First-principles data

Crystal  Symmetry  System  experimental value  Theory  Remark  Result
ZB GaAs  -  Cu-O pair (Cu_Ga–O_As)  -  HSE06  the host may rearrange around O_As(-1)  complex binding energy for n-type limit, EF = Ec (> 0 is attractive) 0.52 eV
LiPb2InBr6  R3  -  -  r²SCAN+rVV10 shifted to the HSE06 gap  -  refractive index extrapolated to infinite wavelength 2.17; high-frequency dielectric constant ε∞ 4.71; 589 nm refractive index 2.30; Δn (long-wavelength limit) 0.008; refractive-index anisotropy at 589 nm 0.002; Abbe number Vd 11
RbLiNp2Te4  Cmcm  -  -  r²SCAN+rVV10  -  distance between the nearest lithium and tellurium atoms 2.71 Å; distance between the nearest neptunium and tellurium atoms 3.14 Å; distance between the nearest rubidium and tellurium atoms 3.57 Å
CaY2In  P4/mmm  -  -  r²SCAN  -  ωp 2.75 eV; Fermi velocity vF (rms) 3.86 ×10⁵ m/s; figure of merit ρ0λ 26.2 ×10⁻¹⁶ Ω m²; smallest principal plasma frequency 1.92 eV; ωp,max 3.08 eV; resistivity scaling figure of merit ρλ for the best axis 20.9 ×10⁻¹⁶ Ω m²
SrLa2In3  P4/mmm  -  -  r²SCAN  -  Im ε_inter at ħω = 3 eV 7.8; Im ε_inter at ħω = 5 eV 4.2
TlSrTbBr6  P-31c  -  -  r²SCAN+rVV10  -  electron effective mass for density of states calculations 2.7 m₀; 300 K effective density of conduction-band states NC 1.1e+20 per cm³; spacing of the two lowest CBs 0.04 eV; effective mass of a hole (m*h) 0.79 m₀; mh* (DOS) 0.76 m₀; NV (300 K) 1.7e+19 per cm³
V3Cr2Au  P4/mmm  -  -  r²SCAN  -  calculated electronic band gap Eg with SOC included 0.00 eV
Na2VPN4  I-4  -  -  r²SCAN  -  electron effective mass for density of states calculations 2.6 m₀; 300 K effective density of conduction-band states NC 1.1e+20 per cm³; spacing of the two lowest CBs 0.28 eV; effective mass of a hole (m*h) 2.9 m₀; mh* (DOS) 5.7 m₀; NV (300 K) 3.4e+20 per cm³
film of BeO2H2(011) on tetragonal GeO2(100)  -  -  -  r²SCAN+rVV10  -  work of separation 0.95 J/m²; shortest interatomic distance across the interface 1.48 Å; interfacial dipole energy -1.31 eV
Na2BiSbTe4  P2/m  neutral Bi vacancy, supercell size: 32 atoms  -  r²SCAN+D3(BJ)-ATM+SOC  -  calculated largest gap near EF 0.987 eV; calculated E_gap (HOMO-LUMO) 0.000 eV
C12H10O2PbS2  P2_1/c  -  -  r²SCAN+SOC  -  r²SCAN bandgap including SOC 1.15 eV
Mg6PtZn  I4/mmm  -  -  r²SCAN  -  partial DOS of Pt 5d states at EF per eV and Pt atom 0.16; partial DOS of Zn 3d states at EF per eV and Zn atom 0.003
Mg3VCl8  R-3m  -  -  r²SCAN+U+rVV10  -  avg. Bader charge (Mg) 1.74 e; avg. Bader charge (V) 1.44 e; avg. Bader charge (Cl) -0.83 e
LaSc2Co  P4/mmm  -  -  r²SCAN  -  number of 3d electrons per cobalt atom in filled states 7.8; centre of gravity of the occupied Co 3d states with respect to the Fermi energy -2.08 eV
Ti4ZnSi7  I-4m2  -  -  r²SCAN  -  450 nm reflectance 49 %; 550 nm reflectance 51 %; 633 nm reflectance 52 %; 650 nm reflectance 52 %
Y8C3OSe4  R-3m  -  -  r²SCAN  -  number of 4p electrons per selenium atom in filled states 4.6; centre of gravity of the occupied Se 4p states with respect to the Fermi energy -4.38 eV
ZrMoGe2Sb2  P4mm  -  -  PET-MAD-S 1.6 (machine-learned potential)  -  lowest q = 0 optical phonon frequency ν_opt (minus sign if imaginary) 103.0 1/cm
Mg2Sb  P4/nmm  -  -  r²SCAN  -  volume per atom 23.9 A^3/atom
Ba3ZrV2O9  C2  -  -  r²SCAN+U shifted to the HSE06 gap  -  refractive index extrapolated to infinite wavelength 2.23; high-frequency dielectric constant ε∞ 4.99; 589 nm refractive index 2.35; Δn (long-wavelength limit) 0.039; refractive-index anisotropy at 589 nm 0.105; lowest photon energy with direct absorption coefficient α_dir ≥ 1 μm⁻¹ 2.95 eV
ZrSiO4  I4_1/amd  F-vacancy pair (F_O–V_Si)  -  HSE06  F_O–v_Si(+1) can rearrange into a lower defect; the host may rearrange around F_O–v_Si(+1); F_O–v_Si can rearrange into a lower defect  (0/+1) defect level above the top of the valence band 1.82 eV; (0/+1) defect level below the bottom of the conduction band 4.63 eV
PtP2O7  P2_1/c  hole-type charge carriers  -  HSE06+SOC  -  thermopower at 300 K for a doping level of 1e+18 cm⁻³ 636 μV/K; thermopower at 300 K for a doping level of 1e+19 cm⁻³ 438 μV/K; thermopower at 300 K for a doping level of 1e+20 cm⁻³ 246 μV/K; thermopower at 300 K for a doping level of 1e+21 cm⁻³ 79 μV/K
Ba4ZnAl  P4/mmm  -  -  LDA  -  volume per atom 38.9 A^3/atom
La3CuSiS7  P6_3  Al replacing Si  -  r²SCAN with HSE06 band edges  further charges may be stable  number of unpaired spins in charge state 0 1; number of unpaired spins in charge state -1 0.00
ScTiRh  P4/nmm  Au substituting for Rh, 1 in 8  -  GGA-PBEsol  -  density of electronic states g(E) within roughly 0.4 eV on either side of the Fermi level 1.018 states/eV per atom
A15 Nb3Ir  -  -  volume = 16.89 Å³/atom (diffraction)  LDA  -  volume per atom 16.4 A^3/atom
Y2AuZn3Al4  P-4m2  -  -  r²SCAN  -  avg. Bader charge (Y) 1.65 e; avg. Bader charge (Au) -2.35 e; avg. Bader charge (Zn) -1.62 e; avg. Bader charge (Al) 0.98 e
RbMoTeO6  P312  -  -  GGA-PBEsol  -  heat of formation -1.62 eV per atom
Hf2Co2Sn  P4/mbm  -  -  r²SCAN  -  heat of formation -0.37 eV per atom
HfFeSn  Cmcm  -  -  r²SCAN  -  net spin moment 0.00 Bohr magnetons per atom
MnSnO4  Cmmm  -  -  r²SCAN+U and PBEsol+U  -  highest LO frequency of the IR-active modes 778 1/cm
RbPSe6  Pca2_1  -  -  r²SCAN+rVV10  -  distance between the nearest phosphorus and selenium atoms 2.16 Å; shortest Se–Se bond length 2.36 Å; distance between the nearest rubidium and selenium atoms 3.42 Å
Sc2ZnSi  P2_1/m  -  -  r²SCAN  -  density of states at the Fermi level 0.73 per eV per atom